1. ZrHfBSi (space group P4/mmm, #123): DFT-PBEsol ab-plane ρ × λ 11.61 10⁻¹⁶ Ω m², c-axis resistivity–mean free path product 11.64 10⁻¹⁶ Ω m², ν (Hill average) 0.282, longitudinal acoustic velocity (polycrystalline average) 5.543 km s⁻¹, polycrystalline transverse sound velocity 3.053 km s⁻¹, Debye temperature from elastic wave velocities 398.3 K
2. layered LiCoO2 (space group R-3m), -1.5% biaxial strain in the (0001) plane: RPBE atomic volume 8.3 Å³ per atom; vs measured: unstrained LiCoO2 (R-3m): volume = 8.04 Å³/atom (298 K, diffraction)
3. rubidium sulfide (space group Fm-3m, #225), on the lattice of Rb2Se: PBEsol0 computed smallest direct gap 3.583 eV
4. KTiS2 (space group P-3m1): DFT-r2SCAN Debye temperature from elastic wave velocities 421.2 K
5. PbSn3 (space group P-6m2): DFT-r2SCAN E_f 0.18 eV atom⁻¹
6. CuAl2-type In2Ag: DFT-PBE atomic volume 23.8 Å³ per atom; vs measured: volume = 22.17 Å³/atom (diffraction)
7. HgPd2 (space group Pnma, #62): r2SCAN+rVV10 E_f -0.23 eV atom⁻¹
8. PdNa2K2Se4 (space group Cmmm, #65): DFT-HSE06 computed direct band gap 1.36 eV
9. LiAuC2 (space group P-6m2): r2SCAN+D4 electron DOS mass 0.57 m_e, closest approach in energy of the next band to the lowest conduction band in the vicinity of the CBM 3.21 eV, smallest principal value of the conduction-band effective mass tensor 0.16 m_e, largest principal value of the conduction-band effective mass tensor 0.29 m_e, splitting between the lowest and next conduction bands at the conduction band minimum 3.53 eV, m*_DOS,h 3.26 m_e
10. NbMnO4 (space group I-4m2, #119): DFT-PBE lattice parameter a 3.925 Å, cell parameter along the c axis 9.623 Å, D_calc 4.746 g/cm3, average distance from each atom to its closest neighbor 1.998 Å; vs measured: NbMnO4 (rutile, P42/mnm): density = 5.02 g/cm³ (293 K, pycnometry)
11. CoFeNi2 (space group Pmmm): DFT-PBEsol (remark: not the ground state) D_calc 9.246 g/cm3, average distance from each atom to its closest neighbor 2.437 Å, lattice parameter a 2.443 Å, b lattice parameter 3.488 Å, cell parameter along the c axis 4.894 Å, average distance from the Co site to its 12 nearest neighbors 2.449 Å
12. PdRaH3 (space group I4/mmm, #139): DFT-HSE06 atomic volume 14.7 Å³ per atom
13. Cd4AgRbAs2 (space group R-3m, #166): DFT-PBEsol ρ_el-ph (T = 300 K, lowest-resistivity direction) 7.98 μΩ·cm, ratio of the resistivity along the least conductive direction to that along the most conductive 77.32, resistivity of a square wire of width 8 nm at 300 K 24.1 μΩ·cm
14. zinc oxide(10-10) surface, 11.4 Å film: DFT (LDA) computed band gap E_g 0.87 eV; vs measured: bulk ZnO (wurtzite, P63mc): band gap = 3.37 eV
15. Ga2InSb3 (space group I-4m2, #119): DFT-PBE shear modulus (VRH average) 24.71 GPa, E_VRH 62.16 GPa, elastic stiffness c11 79.01 GPa, elastic stiffness c12 17.79 GPa, elastic stiffness c13 31.11 GPa, elastic stiffness c33 66.72 GPa
16. MoCoMg2O6 (space group R3, #146): r2SCAN+U atomic volume 10.5 Å³ per atom
17. Sn2P2Se6 (space group Pc): r2SCAN+rVV10, an upper bound potential well depth ΔE of the polar state 2.3 meV/atom, barrier height ΔE for switching the polarization from +P to −P 7.4 meV/atom
18. ZnSr2Si3 (space group Fmmm, #69): DFT-r2SCAN D_calc 3.89 g/cm3, energy of cohesion 3.68 eV atom⁻¹, DOS(E_F) 0.39 per eV per atom
19. RuMnO4 (space group I41md, #109): DFT-r2SCAN D_calc 6.16 g/cm3, formation energy ΔE_cp relative to the most competing phases 3 meV/atom, energy of cohesion 5.08 eV atom⁻¹, DOS(E_F) 0.15 per eV per atom
20. BiPb2NaTe4 (space group P1, #1): r2SCAN+rVV10 D_calc 7.17 g/cm3, energy of cohesion 3.03 eV atom⁻¹
21. Al3Co8Mn5 (space group C2/m, #12): DFT-r2SCAN (remark: the magnetic order is undecided) net magnetic moment μ 0.00 μB/atom
22. ZnNa2Br4 (space group Pnma, #62): DFT-PBEsol harmonic average of the effective mass of holes over crystal directions 1.064 m_e
23. orthorhombic stannous fluoride: r2SCAN+rVV10 maximum phonon frequency ω_max at the Gamma point (no NAC) 450 cm-1, wavenumber of the most intense Raman band in the 120–400 cm⁻¹ region 363 cm-1, absolute Raman efficiency of the dominant line in the 120–400 cm⁻¹ window 108.4 10⁻⁹ per cm and steradian, total Raman efficiency S_tot in the 120–400 cm⁻¹ window without LO lines 161.7 10⁻⁹ per cm and steradian, area of the most intense Raman band in the 120–400 cm⁻¹ range as a percentage of the full-spectrum area 26 %
24. TlRhZrMg (space group F-43m, #216): r2SCAN+rVV10 net magnetic moment μ 0.00 μB/atom
25. Zn2SSe (space group P-4m2), +3% biaxial strain in the (001) plane: PBE+D3(BJ) computed smallest direct gap 1.459 eV
26. Sc2AuCsS4 (space group P-3m1, #164): DFT-r2SCAN E_f -1.68 eV atom⁻¹
27. vacancy-ordered double perovskite cesium tellurium iodide, +0.8% biaxial strain in the (001) plane: DFT-PBEsol atomic volume 43.8 Å³ per atom
28. Cr2LuKO8 (space group I-4, #82): DFT-r2SCAN modulus of rigidity (G) 36 GPa, Young's modulus 96 GPa
29. copper(I) tetraiodomercurate(II) (space group I-4, #82): r2SCAN with spin-orbit coupling proportion of conduction band edge spin polarization along one axis, r2SCAN meta-GGA 50 %, spin splitting at the bottom of the conduction band with the r2SCAN meta-GGA 1 meV, r²SCAN spin-splitting energy ΔE at the VBM 1 meV, spin-orbit split-off energy Δ_SO (r2SCAN) 0.371 eV, linear spin-splitting coefficient at the conduction band minimum (r2SCAN) 0.13 eV Å
30. Ge3Si5 (space group P-4m2): DFT (LDA) computed band gap E_g 0.35 eV
31. CuLaGe (space group P63/mmc, #194): DFT-r2SCAN K_0 83 GPa
32. LiF (space group Fm-3m): DFT-PBE (remark: without LO-TO splitting) highest Γ-point phonon frequency 283 cm-1; vs measured: highest zone-centre phonon = 305.2 cm⁻¹